{"compound": "YScO3", "space_group": "Imma, #74", "method": "r2SCAN", "d_max from Sc to its first coordination shell [Å]": 2.158}
{"compound": "Y4Mg3In", "space_group": "R-3m", "method": "r2SCAN", "ħω_p,a [eV]": 2.8, "ωp (E ∥ c) [eV]": 2.8}
{"compound": "Rb2YBiS4", "space_group": "P2/m, #10", "method": "r2SCAN+rVV10", "stiffness matrix element C46 [GPa]": 12.9}
{"compound": "ordered In0.5Ga0.5N", "space_group": "R-3m, #166", "method": "LAK", "cell volume per atom [Å3/atom]": 11}
{"compound": "C3H9N9O", "space_group": "P21", "method": "r2SCAN with spin–orbit coupling", "VB spin splitting [meV]": 0.00, "energy separation of the spin-split conduction bands [meV]": 0.00}
{"compound": "Rb5H4At", "space_group": "C2/m, #12", "method": "r2SCAN+rVV10", "electron effective mass m* [mₑ]": 1.20}
{"compound": "BeTe", "space_group": "P42/mnm, #136", "system": "+1% uniaxial strain along [110]", "method": "HISS+SOC", "calculated bandgap energy [eV]": 2.6, "expt.": "unstrained BeTe (zincblende, F-43m): band gap 2.7 eV"}
{"compound": "In2Ti5N3", "space_group": "R-3m, #166", "method": "r2SCAN", "nearest-neighbour Ti–N distance [Å]": 2.06, "nearest-neighbour In–Ti distance [Å]": 2.98}